Simulation summary

RhTa4 (I4/m) by r2SCAN meta-GGA => C11 320 GPa, C12 181 GPa, C13 174 GPa, C33 320 GPa, C44 70.8 GPa, C66 87.4 GPa
HgCu2SiTe2S2 (C2) by r2SCAN+rVV10 => enthalpy of formation -0.3 eV per atom
C4O2S4 (P21/c), at 1.5 GPa by HSE06+D3 => average electron effective mass 2.06 m_e
ZnBeSi2N4 (I-4), at 600 K by r2SCAN meta-GGA => frequency below which phonons contribute 50% of κ_L 109 1/cm, frequency below which phonons contribute 90% of κ_L 406 1/cm
BaLaAgTe2Se (Cmcm) by HSE06 hybrid DFT => calculated minimum vertical gap between the valence and conduction bands 2.09 eV, calculated E_g (with SOC) 1.44 eV, calculated direct band gap with SOC 1.95 eV
(11-1)-oriented ordered CuGaTe1.5S0.5 surface (C2), outermost layer CuGaTeS, subsurface GaTe, from the bulk band edges by r2SCAN+rVV10 => surface electron affinity χ 4.1 eV
Al4AuPt3Ca2 (P-4m2) by r2SCAN meta-GGA => electric field gradient V_zz at Ca 1.17 ×10²¹ V/m², asymmetry parameter η of the Ca EFG tensor 0.21, magnitude of e²qQ/h at the Ca site 1.15 MHz, Ca NQR frequency ν_NQR (highest line) 0.246 MHz
Fe4OF7 (Cm) by r2SCAN+U => E_above_hull 32 meV per atom, ρ 4.28 g/cm^3
C11H11ClO3 (P21) by r2SCAN+rVV10 => linear pressure coefficient of E_g -61.2 meV/GPa, calculated band-gap deformation potential dE_g/d ln V 0.64 eV, calculated direct-gap volume deformation potential a_V 0.45 eV, incompressibility K 10.5 GPa
Zn6MnZr2 (P-3m1) by r2SCAN meta-GGA => electric field gradient V_zz at Zr 5.80 ×10²¹ V/m², asymmetry parameter η of the Zr EFG tensor 0.02, magnitude of e²qQ/h at the Zr site 24.7 MHz, Zr NQR frequency ν_NQR (highest line) 7.40 MHz, electric field gradient V_zz at Mn 1.54 ×10²¹ V/m², asymmetry parameter η of the Mn EFG tensor 0.08
Pt6ZrSc (P4/mmm) by r2SCAN meta-GGA => plasma energy 3.59 eV, r.m.s. Fermi speed 4.36 ×10⁵ m/s, product of electrical resistivity ρ and carrier mean free path λ 18.8 ×10⁻¹⁶ Ω m², minimum plasma frequency 3.45 eV, plasma frequency along the direction where it is highest 3.66 eV, ρλ along the most favorable axis 18.3 ×10⁻¹⁶ Ω m²
SnNiIr2 (P4/mmm) by AM05 (remark: without LO-TO splitting) => top zone-centre optical mode 227 1/cm
Tl2Te3 (Cc) by HSE06, corrected for spin-orbit coupling => calculated minimum vertical gap between the valence and conduction bands 1.04 eV; vs expt.: Tl2Te3 (C2/c): band gap 0.68 eV
AmBa4O5 (I4) by r2SCAN meta-GGA => V/N 20 A^3/atom
Bi2Ag9Ca (R-3m) by r2SCAN meta-GGA => real part of the dielectric function at 633 nm -16, ε_2 at 633 nm 14
MoVW2 (Fm-3m), on the lattice of Nb2VMo by MACE-MPA-0 (machine-learned potential) => min. optical phonon freq. at Γ (imag. as negative) 140.1 1/cm
Ga2Mo3ZrC2 (P3m1) by DFT (PBEsol) => elastic stiffness coefficient c33 285.6 GPa, elastic stiffness coefficient c44 138.8 GPa, isotropic Poisson ratio (VRH) 0.264, polycrystalline P-wave velocity 6.382 km s⁻¹, aggregate shear-wave velocity V_S 3.614 km s⁻¹, Debye temperature (elastic) 499.2 K
Pb3CuZr5 (P63/mcm) by the bands' velocities (r2SCAN, with PBEsol's spin-orbit correction) => ħω_p (r²SCAN) 2.61 eV
CrGaAg2O4 (P-3m1) by r2SCAN+U => Cr–O nearest-neighbor distance 1.99 Å, Ga–O nearest-neighbor distance 1.99 Å, Ag–O nearest-neighbor distance 2.10 Å
PbTi3 (P63/mmc) by r2SCAN meta-GGA => Fermi velocity (RMS average) 2.19 10⁵ m/s, a-axis plasma frequency 1.92 eV, b-axis plasma frequency 1.92 eV, ω_p,c 2.69 eV
potassium hexahydro-closo-hexaborate (Fm-3m), electrons as charge carriers by r2SCAN with spin–orbit coupling => highest power factor normalised by the relaxation time at room temperature 15 ×10¹⁰ W/(m K² s), highest power factor normalised by the relaxation time at 600 K 49 ×10¹⁰ W/(m K² s), highest power factor normalised by the relaxation time at 900 K 77 ×10¹⁰ W/(m K² s)
InFe4Nb (F-43m) by r2SCAN meta-GGA => electronic density of states at the Fermi level N(E_F) 0.43 per eV per atom
GaCoGe (P4/nmm) by r2SCAN meta-GGA => largest phonon frequency in the Brillouin zone 307 1/cm, average phonon wavenumber 179 1/cm, Debye temperature from the mean lattice vibrational frequency 344 K, widest phononic band gap 0 1/cm, ZPVE 33.3 meV per atom, specific isochoric heat capacity c_v at T = 298 K 0.348 kJ/(kg K)
VNb3Ta4 (P4/mmm) by r2SCAN meta-GGA => electric field gradient V_zz at V -0.38 ×10²¹ V/m², asymmetry parameter η of the V EFG tensor 0.00, magnitude of e²qQ/h at the V site 0.479 MHz, V NQR frequency ν_NQR (highest line) 0.103 MHz
PtMgSr (Pnma) by r2SCAN meta-GGA => bulk modulus K 56 GPa
AlAsTe (Pca21) by r2SCAN meta-GGA => E_above_hull 97 meV per atom, crystal binding energy relative to isolated atoms 3.27 eV per atom, ρ 5.49 g/cm^3, SOC-corrected formation energy -0.350 eV per atom
P63/mmc Zr(10-11) on Fm-3m TaN(100) by r2SCAN+rVV10 => work of separation 3.95 J/m2, shortest film–substrate distance 2.20 Å, contact potential difference (CPD) 0.745 eV
CdCu2SiSe3S (Cm), hole carriers by r2SCAN with spin–orbit coupling (remark: The undoped crystal's own electrons and holes change the coefficient by 10 μV/K or more up to 10¹⁸ per cm³ at 900 K, and the second set's often at heavier doping and lower temperature too. Those values hang on the gap, and on giving electrons and holes the same relaxation time. r2SCAN usually makes a gap too narrow. HSE06 gives these bands a gap of 1.64 eV) => Seebeck coefficient (1e+18 cm⁻³ doping, 600 K) 711 μV/K, Seebeck coefficient (1e+19 cm⁻³ doping, 600 K) 514 μV/K, Seebeck coefficient (1e+20 cm⁻³ doping, 600 K) 322 μV/K, Seebeck coefficient (1e+21 cm⁻³ doping, 600 K) 160 μV/K
RbFeBr4 (P21/m) by r2SCAN+U+rVV10 shifted to the HSE06 gap => direct absorption onset at α = 1 μm⁻¹ 3.19 eV, calculated absorption onset energy minus bandgap 0.10 eV, direct absorption onset at α = 10 μm⁻¹ 3.26 eV, direct optical absorption coefficient α at λ = 589 nm 0.00 per μm, ideal solar conversion efficiency of a 0.5 micron thick PV cell without phonon-assisted absorption 2.8 %
inverse spinel CuFe2O4 (Imma) by r2SCAN+U and HSE06 => static dielectric constant ε_0 15; vs expt.: CuFe2O4 (phase not stated): static permittivity 11.1 (298 K, magnitude, at 172.5 MHz)
Cr3In2O8 (C2) by HSE06 hybrid DFT (remark: the magnetic order is undecided) => largest local moment 2.43 Bohr magnetons, volume magnetization μ_0M 0.00 T, FM stabilisation energy against the most favourable competing order -24 meV per magnetic atom
iron monoboride (Cmcm) by PBEsol+DMFT => largest long-lived d-shell local moment in the paramagnetic state 0.983 Bohr magnetons, largest instantaneous d-shell moment m_inst 1.926 Bohr magnetons, quasiparticle mass enhancement 2.746